{"compound": "monoclinic Ba2TaN3", "space_group": "C2/c", "method": "HSE06", "high-frequency dielectric constant": 5.35, "optical index n": 2.31, "birefringence magnitude": 0.055, "sub-gap reflectivity R": 0.157, "αel [Å³ per formula unit]": 17.2}
{"compound": "CoF2", "space_group": "Pa-3", "method": "HSE06", "high-frequency dielectric constant": 2.55, "optical index n": 1.60, "birefringence magnitude": 0.000, "sub-gap reflectivity R": 0.053, "αel [Å³ per formula unit]": 2.62, "experiment": "CoF2 (P42/mnm): refractive index 1.52 (at 589 nm, in the basal plane); CoF2 (rutile, P42/mnm): electronic permittivity 2.25 (single crystal, in the basal plane, 300 K, infrared reflectivity)"}